DFT results

crystal, symmetry, system, method, remark, result, measured
BiI3 on BiClTe, -, -, r2SCAN+rVV10, -, interlayer binding energy 9.68 meV Å⁻²; vdW gap width 3.764 Å; interface dipole Δ -0.021 eV, -
orthorhombic MgSiN2, Pna21, "temperature: 300, grain: 1000", PBEsol, -, "κ_lat,c (300 K, BTE, PBEsol) 54.52 W m-1 K-1", "thermal conductivity 23 W/(m K) (polycrystal, 300 K)"
Zn3SeS2, Cc, -, r²SCAN, -, largest linear electro-optic coefficient 2.31 pm/V; max. electro-optic FOM (n³r) 31.9 pm/V; max. EO figure of merit n³r/εr (εr parallel to the field) 3.59 pm/V, -
Al2Ba2O5, Imma, conduction-band electrons, HSE06 with spin–orbit coupling, -, S at carrier concentration 1e+18 cm⁻³ and T = 600 K -485 μV/K; S at carrier concentration 1e+19 cm⁻³ and T = 600 K -290 μV/K; S at carrier concentration 1e+20 cm⁻³ and T = 600 K -119 μV/K, -
Sr2NF, Fd-3m, O on F's site, r2SCAN with HSE06 band edges, further charges may be stable, number of singly occupied orbitals in the 0 charge state 1; number of singly occupied orbitals in the -1 charge state 0.00, -
CaHfAs2O8, I-4m2, -, r2SCAN with spin–orbit coupling, -, SOC-induced valence-band spin splitting 0.00 meV; SOC-induced conduction-band spin splitting 0.00 meV, -
HfSi2O6, C2/c, temperature: 600 K, r²SCAN, -, frequency ω at which the normalized cumulative κL of 100 nm grains reaches 50% 89 cm-1; frequency ω at which the normalized cumulative κL of 100 nm grains reaches 90% 491 cm-1, -
Sn7Pd3, Im-3m, -, mBEEF, -, DOS within ~0.4 eV of EF 0.488 states/eV per atom, -